DFT results

compound & space group & system & theory & cell volume per atom [Å^3/atom] & experimental value \\
\hline
La$_{2}$AgAl$_{7}$ & P4mm & - & vdW-DF-C09 & 20.9 & - \\
B2 CoGa & Pm-3m & [001] axis strained uniaxially by +2% & HSE06 & 11.5 & unstrained CoGa (Pm-3m): volume = 11.92 Å³/atom (diffraction) \\
Ba$_{2}$Pd$_{6}$PtSi & C2/m & - & r²SCAN & 21.4 & - \\
Ta$_{5}$Co$_{4}$Mo & P4/mmm & - & HSE06 & 14.4 & - \\